PET-OMat-S (machine-learned potential) gives Y2Zn2Cu (C2/m) a lowest optical phonon at the zone centre (negative if imaginary) of 64.19 cm⁻¹.
PBEsol gives YbSb2O4I (P4/mmm) a lowest optical phonon at the zone centre (negative if imaginary) of 59.95 cm⁻¹.
r2SCAN predicts that YNbO4 (P2/c) (+2.4% uniaxial strain along [100]) has a lowest optical phonon at the zone centre (negative if imaginary) of 143.6 cm⁻¹.
r2SCAN predicts that Cd2Zn3S4Se (I-4m2) has a lowest optical phonon at the zone centre (negative if imaginary) of 34.53 cm⁻¹, a mean lattice thermal conductivity at 300 K of 5.688 W/(m K), a lattice thermal conductivity across the c axis at 300 K of 6.744 W/(m K) and a mean lattice thermal conductivity at 300 K with a single isotope of each element of 5.845 W/(m K).
MACE-MPA-0 (machine-learned potential) gives BaSi4O9 (C2) a lowest optical phonon at the zone centre (negative if imaginary) of 39.53 cm⁻¹.
LDA gives molybdenum diphosphide (Cmc2_1) a lowest optical phonon at the zone centre (negative if imaginary) of 221.5 cm⁻¹.
rVV10 gives Pb3Bi2S6 (R-3m) a lowest optical phonon at the zone centre (negative if imaginary) of 22.61 cm⁻¹.
PBEsol gives VCrIr3Mn3 (P-6m2) (-2% uniaxial strain along [11-20]) a lowest optical phonon at the zone centre (negative if imaginary) of 100.7 cm⁻¹.
PBEsol gives RuCuBi2O6 (R3) (at 2 GPa) (remark: not the ground state) a lowest optical phonon at the zone centre (negative if imaginary) of 89.56 cm⁻¹.
PET-OMat-S (machine-learned potential) gives AgInC4N4 (P-43m) a lowest optical phonon at the zone centre (negative if imaginary) of 44.40 cm⁻¹.
rVV10 gives Sr2IrNi (R3m) a lowest optical phonon at the zone centre (negative if imaginary) of 78.37 cm⁻¹.
HSE06 gives Ca2Mg3Pd2 (C2/m) a lowest optical phonon at the zone centre (negative if imaginary) of 74.45 cm⁻¹.
MACE-MPA-0 (machine-learned potential) predicts that Ga4As3Sb (R3m) has a lowest optical phonon at the zone centre (negative if imaginary) of 39.15 cm⁻¹.
PET-MAD-S 1.6 (machine-learned potential) predicts that MgLaPdSi2 (I-4m2) has a lowest optical phonon at the zone centre (negative if imaginary) of 94.32 cm⁻¹.
r2SCAN gives ScGa4AlSb6 (P3m1) a lowest optical phonon at the zone centre (negative if imaginary) of 18.48 cm⁻¹.
r2SCAN+D3(BJ) gives magnesium metagermanate (P2_1/m) (+1.2% biaxial strain in the (001) plane) a lowest optical phonon at the zone centre (negative if imaginary) of 89.11 cm⁻¹.
PET-OMat-S+D3(BJ) (machine-learned potential) predicts that CdI2-type SiS2 (P-3m1) (-1% uniaxial strain along [11-20]) has a lowest optical phonon at the zone centre (negative if imaginary) of 229.8 cm⁻¹.
r2SCAN gives AuGaS2 (I-42d) (on the lattice of AgGaS2) a lowest optical phonon at the zone centre (negative if imaginary) of -52.63 cm⁻¹.
PBEsol gives B4N2PAs (P3m1) a lowest optical phonon at the zone centre (negative if imaginary) of 127.5 cm⁻¹.
r2SCAN gives Ir5RhSi4 (C2/m) a lowest optical phonon at the zone centre (negative if imaginary) of 81.81 cm⁻¹.
SevenNet-0 (machine-learned potential) gives CoNi2 (I4/mmm) (-1% biaxial strain in the (001) plane) a lowest optical phonon at the zone centre (negative if imaginary) of 160.4 cm⁻¹.
AM05 predicts that ordered Ge0.25Si0.75 (Pmmn) has a lowest optical phonon at the zone centre (negative if imaginary) of 98.55 cm⁻¹.
rVV10 predicts that gamma-GeTe (Pnma) (+2% biaxial strain in the (001) plane) has a lowest optical phonon at the zone centre (negative if imaginary) of 21.50 cm⁻¹.
r2SCAN+D3(BJ) gives HfZr2S2Se4 (P3m1) a lowest optical phonon at the zone centre (negative if imaginary) of 19.95 cm⁻¹.
PBEsol gives Pt2CuAl (I4/mmm) a lowest optical phonon at the zone centre (negative if imaginary) of 95.37 cm⁻¹, a resistivity from phonons at 300 K (in the basal plane) of 5.222 μΩ cm, a resistivity from phonons at 300 K (along c) of 3.084 μΩ cm, an electron-phonon coupling constant λ of 0.168 and an electrons' mean free path at 300 K of 27.77 nm.
As measured, unstrained ZnSnP2 (I-42d) has a thermal conductivity of 4.2 W/(m K) (polycrystal, 300 K, flash thermal diffusivity). r2SCAN predicts that chalcopyrite ZnSnP2 (I-42d) (+1.6% biaxial strain in the (100) plane) has a lowest optical phonon at the zone centre (negative if imaginary) of 86.89 cm⁻¹, a mean lattice thermal conductivity at 300 K of 32.74 W/(m K), a lattice thermal conductivity across the c axis at 300 K of 32.23 W/(m K), a lattice thermal conductivity along the c axis at 300 K of 33.76 W/(m K) and a mean lattice thermal conductivity at 300 K with a single isotope of each element of 37.07 W/(m K).
WC predicts that La3P2S (Immm) has a lowest optical phonon at the zone centre (negative if imaginary) of 104.2 cm⁻¹.
r2SCAN gives LiRh2In (Fm-3m) a lowest optical phonon at the zone centre (negative if imaginary) of 146.4 cm⁻¹.
MACE-MPA-0 (machine-learned potential) predicts that half-Heusler VCoSb (at 2.5 GPa) has a lowest optical phonon at the zone centre (negative if imaginary) of 172.1 cm⁻¹.
r2SCAN+D3(BJ) predicts that sulfuric acid (C2/c) (at 6 GPa) has a lowest optical phonon at the zone centre (negative if imaginary) of 44.47 cm⁻¹.
vdW-DF3-opt1 predicts that CsBeAs (P6_3/mmc) has a lowest optical phonon at the zone centre (negative if imaginary) of 42.76 cm⁻¹.
PBEsol gives Zr3Ga5 (Pmmm) (on the lattice of Ti3Ga5) a lowest optical phonon at the zone centre (negative if imaginary) of 110.8 cm⁻¹.